Measurements on BN (F-43m) find a refractive index of 2.117 (zincblende, nominally at 540-590 nm). Measurements on BN (hexagonal layered (hBN), P63/mmc) find a size of the birefringence of 0.9 (single crystal, at 250 nm, optically negative, imaging spectroscopic ellipsometry). Within r2SCANh, boron nitride [F-43m] (remark: of the electrons alone, at long wavelengths) is found to have a refractive index n of 2.09 and a Δn of 0.000.